Computed values

monoclinic F<sub>8</sub>MoPb<sub>2</sub>Rb (P2/m); r2SCAN+U; hole effective mass at 12° from [101] 11 m_e; hole eff. mass (22° from a) 33 m_e
amorphous Zr–Si–O (16.7 at.% Zr, 16.7 at.% Si and 66.7 at.% O), Nb on the Zr site (Nb<sub>Zr</sub>), mean over sites, Fermi level at the valence band's top, against bcc Nb and ω-Zr; DFT (r2SCAN) (remark: the same calculation in HSE06 failed its lab check; a learned potential made the glass); formation energy in charge state +1 0.09 eV; formation energy in charge state 0 3.12 eV; formation energy in charge state -1 6.92 eV
rhombohedral AtBa<sub>2</sub>P (R-3m); r2SCAN+rVV10; valence-band hole effective mass within the ab plane 5.8 m_e; hole eff. mass (c direction) 13 m_e
monoclinic CuNi<sub>6</sub>Zr<sub>2</sub>(20-1) slab (C2/m), no spin; DFT (r2SCAN); E<sub>surf</sub> 2.21 J m⁻²
monoclinic F<sub>4</sub>GeZn (C2/c); r2SCAN+rVV10; mass-specific isochoric heat capacity at 298 K 0.618 J g⁻¹ K⁻¹
tetragonal AsPd<sub>5</sub>Sb(100) slab (P4/mmm), outermost layer a half-occupied layer of Pd<sub>2</sub>Sb, subsurface Pd<sub>3</sub>As; DFT (r2SCAN); WF 4.46 eV
Rh(001) on top of LiF(110); r2SCAN+rVV10 with HSE06 band edges; n-type barrier height 6.18 eV
cubic Si<sub>3</sub>Zr (Pm-3m); GAM; average volume per atom 13.8 A^3/atom
SrFeO3 (P21/m); r2SCAN+U; energy above the convex hull 135 meV/atom; D<sub>calc</sub> 4.30 g/cm³ [observed: SrFeO3 (perovskite, Pm-3m): density = 5.488 g/cm³ (from unit-cell volume)]
monoclinic HfSe<sub>4</sub>Ta (C2/m); r2SCAN+rVV10; energy per unit area required to peel a layer from the bulk 21.4 meV Å⁻²; per-atom exfoliation energy 81 meV/atom; exfoliation energy relative to a lower-energy bulk stacking 21.6 meV Å⁻²; monolayer DOS at E<sub>F</sub> 0.33 per eV per atom; monolayer work function 4.95 eV
W<sub>3</sub>Re in contact with amorphous Al<sub>2</sub>O<sub>3</sub>; r2SCAN with HSE06 band edges (remark: a learned potential made the glass; doubtful); p-type barrier height 4.21 eV
Ti2GeO6 (Ibam); G₀W₀@r2SCAN; min. E<sub>g</sub>^dir (G0W0, r2SCAN start) 6.69 eV; direct QP gap minus fundamental QP gap (G_0W_0 from r2SCAN) 0.00 eV
hexagonal Ge<sub>4</sub>Ni<sub>7</sub> (P-6m2); DFT (r2SCAN); plasma frequency 4.82 eV; √⟨v_F²⟩ 4.02 ×10⁵ m/s; bulk resistivity × electron mean free path 9.82 ×10⁻¹⁶ Ω m²; minimum plasma frequency 3.39 eV; max. plasma freq. 5.40 eV; product of bulk resistivity and mean free path (ρ<sub>0λ</sub>) along the optimal axis 8.15 ×10⁻¹⁶ Ω m²
Ca2Pd5Cu2In (P4/mbm); DFT (r2SCAN); nearest-neighbour Pd–Cu distance 2.53 Å; nearest-neighbour Ca–Cu distance 2.72 Å; nearest-neighbour Pd–In distance 2.82 Å
monoclinic BiIn<sub>2</sub>LuTe<sub>4</sub> (P2/m); DFT-PBEsol; min. optical phonon freq. at Γ (imag. as negative) 24.66 1/cm
trirutile LiNbO<sub>6</sub>W, hole carriers; HSE06+SOC; Seebeck coefficient at 600 K and a carrier concentration of 1e+18 cm⁻³ 692 uV/K; Seebeck coefficient at 600 K and a carrier concentration of 1e+19 cm⁻³ 494 uV/K; Seebeck coefficient at 600 K and a carrier concentration of 1e+20 cm⁻³ 297 uV/K; Seebeck coefficient at 600 K and a carrier concentration of 1e+21 cm⁻³ 111 uV/K
Mn2Ni5Si (Pbam), Fe substituting for Mn, 1 in 8; hybrid DFT (HSE06); D(E) averaged from about 0.4 eV below to about 0.4 eV above E<sub>F</sub> 0.209 states/eV per atom; spin polarisation in the vicinity of the Fermi level 7.87 %; total spin magnetic moment of the cell 44.71 μB; largest atomic spin magnetic moment 4.001 μB
tetragonal AlCo<sub>2</sub>Fe(100) slab (P4/mmm), outermost layer a half-occupied layer of Co, subsurface FeAl; DFT (r2SCAN); WF 4.04 eV
tetragonal Al<sub>2</sub>MgN<sub>4</sub>Si (I-42m), N-site vacancy (V<sub>N</sub>); r2SCAN with HSE06 band edges; number of unpaired electrons (q = +3) 0.00; number of unpaired electrons (q = +2) 1; number of unpaired electrons (q = +1) 0.00; number of unpaired electrons (q = 0) 1
monoclinic MgO<sub>6</sub>P<sub>2</sub> (C2/c), Mg-site vacancy (V<sub>Mg</sub>), site 4c at 0.25 0.25 0; r2SCAN with HSE06 band edges (remark: further charges may be stable); emission linewidth at room temperature for electron capture by the -1 charge state 0.96 eV
rhombohedral VW<sub>7</sub> (R-3m); DFT (r2SCAN); EFG tensor eigenvalue V<sub>zz</sub> for V 0.50 ×10²¹ V/m²; V quadrupolar asymmetry parameter η<sub>Q</sub> 0.00; V NQCC (absolute value) 0.630 MHz; highest NQR transition frequency for V 0.135 MHz
FeZn7 (Fm-3m); DFT (r2SCAN); slope of ln(magnetic moment) vs. ln(volume) 0.87; K 101 GPa
monoclinic Bi<sub>2</sub>Ca<sub>2</sub>O<sub>2</sub>Se<sub>3</sub> (C2/m); HSE06+SOC; intrinsic Seebeck coefficient at 600 K 138 uV/K; intrinsic Seebeck coefficient at 900 K 140 uV/K
cubic Ca<sub>3</sub>Sn (Pm-3m); DFT (r2SCAN); theoretical VBM–CBM gap 0.00 eV
orthorhombic AlMg<sub>2</sub>Rh<sub>3</sub> (Cmmm); DFT (r2SCAN) (remark: metallic, and in good metals electrons carry most of the heat); B/G 1.80; longitudinal wave speed c<sub>L</sub> 5.92 km s⁻¹; v<sub>t</sub> 3.35 km s⁻¹; mean sound speed 3.72 km s⁻¹; θ<sub>D</sub> 458 K; glass limit of κ<sub>lat</sub> 1.2 W m-1 K-1
tetragonal AlCa<sub>2</sub>Ga<sub>4</sub>Pd<sub>3</sub> (P-4m2); DFT (r2SCAN); Re(ε) at 633 nm -14; imaginary part of the dielectric constant at a wavelength of 633 nm 9.0
monoclinic Ba<sub>2</sub>Bi<sub>2</sub>S<sub>5</sub> (C2/m), conduction-band electrons; HSE06+SOC; Seebeck coefficient at 600 K and a carrier concentration of 1e+18 cm⁻³ -586 uV/K; Seebeck coefficient at 600 K and a carrier concentration of 1e+19 cm⁻³ -390 uV/K; Seebeck coefficient at 600 K and a carrier concentration of 1e+20 cm⁻³ -215 uV/K; Seebeck coefficient at 600 K and a carrier concentration of 1e+21 cm⁻³ -82 uV/K
tetragonal Bi<sub>4</sub>SnSr<sub>2</sub> (P-4m2); r2SCAN+rVV10; optical reflectivity R at 450 nm 53 %; optical reflectivity R at 550 nm 38 %; optical reflectivity R at 633 nm 43 %; optical reflectivity R at 650 nm 46 %
orthorhombic ordered Sc<sub>0.25</sub>Ga<sub>0.5</sub>Al<sub>0.25</sub>N (Amm2), +1.5% uniaxial strain along [100]; hybrid DFT (HSE06); theoretical lowest direct band-gap energy E<sub>dir</sub> 3.890 eV
ZrGeO4 (I41/amd), +0.5% biaxial strain in the (001) plane; DFT (r2SCAN); average volume per atom 11.9 A^3/atom [observed: unstrained ZrGeO4 (I41/a): volume = 10.41 Å³/atom (diffraction)]
tetragonal ordered Ba<sub>0.2</sub>Sr<sub>0.8</sub>NbO<sub>3</sub> (P4/mmm); DFT (r2SCAN); formation enthalpy -3.10 eV per atom
trigonal Al<sub>8</sub>BaY<sub>3</sub> (P3m1); PET-OMat-S (machine-learned potential); min. optical phonon freq. at Γ (imag. as negative) 95.95 1/cm